DFT results

## C10H7ClN2 (P21/c)
r2SCAN+rVV10 results
electrons per atom (filled shells, C 2p): 2.7
band centre from the valence band top (filled shells, C 2p): -5.36 eV
electrons per atom (filled shells, H 1s): 0.6
band centre from the valence band top (filled shells, H 1s): -6.63 eV
electrons per atom (filled shells, N 2p): 3.5
band centre from the valence band top (filled shells, N 2p): -4.98 eV

## KUTiTe5 (Pmma)
r2SCAN+rVV10 results
sizes of spin moments (with spin-orbit coupling, U): 2.04 μB
sizes of spin moments (with spin-orbit coupling, Ti): 0.31 μB

## C28H24N4O14S6 (P-1)
r2SCAN+rVV10 results
mean Bader charge (C): 0.08 e
mean Bader charge (H): 0.20 e
mean Bader charge (O): -0.82 e
mean Bader charge (N): 0.35 e
mean Bader charge (S): 0.54 e

## CaBi2HfO6 (R3), at 6 gigapascals
DFT (r2SCAN) results
lattice constant a: 5.842 Å
density: 8.664 g/cm³
mean distance to the nearest neighbour: 2.139 Å
mean distance from the Hf site to its 6 nearest neighbours: 2.086 Å

## germanium nitride (I-43d)
hybrid DFT (HSE06) results
theoretical smallest direct gap: 3.479 eV

## Ba3Ga4O9 (100) surface (P-1), top layer O, then Ba, Ba, O and O, from the bulk band edges
hybrid DFT (HSE06) results
surface electron affinity: 1.09 eV

## Hf6AuAl2 (P-62m)
DFT (r2SCAN) results
remark: metallic, and in good metals electrons carry most of the heat
bulk over shear modulus: 1.82
longitudinal sound speed: 4.30 km/s
transverse sound speed: 2.43 km/s
mean sound speed: 2.70 km/s
Debye temperature: 294 K
minimum lattice thermal conductivity: 0.68 W/(m K)

## La6Mg23Sb (Fm-3m), neutral Mg vacancy, site 32f at 0.12 0.12 0.12, Mg-rich
DFT (r2SCAN) results
formation energy: 1.23 eV

## Al5C3N (P63/mmc)
r2SCAN + SOC results
undoped conductivity over relaxation time (a, 900 K): 0.00022 ×10¹⁸ per Ω m s

## K2PtS2(011) with a BaSrTi2O6(110) [perovskite (100)] overlayer
r2SCAN+rVV10 results
work of separation: 0.60 J/m²
shortest distance across: 2.72 Å
interface dipole: 1.16 eV

## Y2NiAu3Ga4 (P-4m2)
DFT (r2SCAN) results
states at the Fermi level per eV per atom of its element (Y 4d): 0.81
states at the Fermi level per eV per atom of its element (Ni 3d): 0.88
states at the Fermi level per eV per atom of its element (Au 5d): 0.11
states at the Fermi level per eV per atom of its element (Ga 4s): 0.040
states at the Fermi level per eV per atom of its element (Ga 4p): 0.40

## C4H4N8 (P21/c)
r2SCAN+rVV10 results
volume: 10.0 Å³/atom
observed: volume 10.18 Å³/atom (100 K, diffraction)